DFT results

TlAsF6 [R-3, rhombohedral] / r2SCAN / calculated smallest same-k valence-to-conduction gap with SOC 5.45 eV
TeO2 [Pmc21, orthorhombic] / r2SCAN+rVV10 / calculated smallest same-k valence-to-conduction gap with SOC 3.47 eV [expt.: TeO2 (alpha-TeO2 (paratellurite), P41212): smallest direct gap 3.79 eV (powder, diffuse reflectance spectroscopy)]
TlSb3S5 [P21/c, monoclinic] / r2SCAN+rVV10 / calculated smallest same-k valence-to-conduction gap with SOC 1.68 eV
cesium mercury bromide CsHg2Br4 [P1, triclinic] / r2SCAN+rVV10 / calculated smallest same-k valence-to-conduction gap with SOC 2.58 eV
KICl2 [P21/c, monoclinic] / r2SCAN+rVV10 / calculated smallest same-k valence-to-conduction gap with SOC 2.54 eV
intermetallic MgNbOsGa [F-43m, cubic] / r2SCAN / calculated smallest same-k valence-to-conduction gap with SOC 1.05 eV
B2TeO5 [C2/c, monoclinic] / r2SCAN+rVV10 / calculated smallest same-k valence-to-conduction gap with SOC 3.95 eV
Na2TiSb2S6 [C2/m, monoclinic] / r2SCAN / calculated smallest same-k valence-to-conduction gap with SOC 0.67 eV
SrBiS2F [P4/nmm, tetragonal] / r2SCAN+rVV10 / calculated smallest same-k valence-to-conduction gap with SOC 0.49 eV [expt.: optical gap 1.07 eV (at an unstated temperature, by optical absorption, on a powder)]